DFT results

| compound | symmetry | observed | functional | remark | result |
|---|---|---|---|---|---|
| fingerite (Cu11V6O26) | - | - | Boltzmann equation in r²SCAN+U | without scattering by spins | ratio of the best direction's lattice thermal conductivity to the worst's at 300 K by the Boltzmann equation in r2SCAN+U 1.76; lattice thermal conductivity in r2SCAN+U at 300 K in the worst direction 1.54 W/(m K); mean lattice thermal conductivity at 300 K by the Boltzmann equation in r2SCAN+U 2.07 W/(m K) |
| Ca2V3O8 | C2/m | - | Boltzmann equation in r²SCAN+U | without scattering by spins | ratio of the best direction's lattice thermal conductivity to the worst's at 300 K by the Boltzmann equation in r2SCAN+U 1.16; lattice thermal conductivity in r2SCAN+U at 300 K in the worst direction 5.49 W/(m K); mean lattice thermal conductivity at 300 K by the Boltzmann equation in r2SCAN+U 5.79 W/(m K) |
| Cr2O3 | R-3c | thermal conductivity = 13 W/(m K) (300 K) | Boltzmann equation in r²SCAN+U | without scattering by spins | ratio of the best direction's lattice thermal conductivity to the worst's at 300 K by the Boltzmann equation in r2SCAN+U 1.25; lattice thermal conductivity in its worst direction at 300 K by the Boltzmann equation in r2SCAN+U 53.78 W/(m K); mean lattice thermal conductivity in r2SCAN+U at 300 K 58.2 W/(m K) |
| monoclinic HfV2O6 | C2/m, monoclinic | - | Boltzmann equation in r²SCAN+U | without scattering by spins | ratio of the best direction's lattice thermal conductivity to the worst's at 300 K by the Boltzmann equation in r2SCAN+U 1.87; lattice thermal conductivity in its worst direction at 300 K by the Boltzmann equation in r2SCAN+U 4.74 W/(m K); mean lattice thermal conductivity in r2SCAN+U at 300 K 7.02 W/(m K) |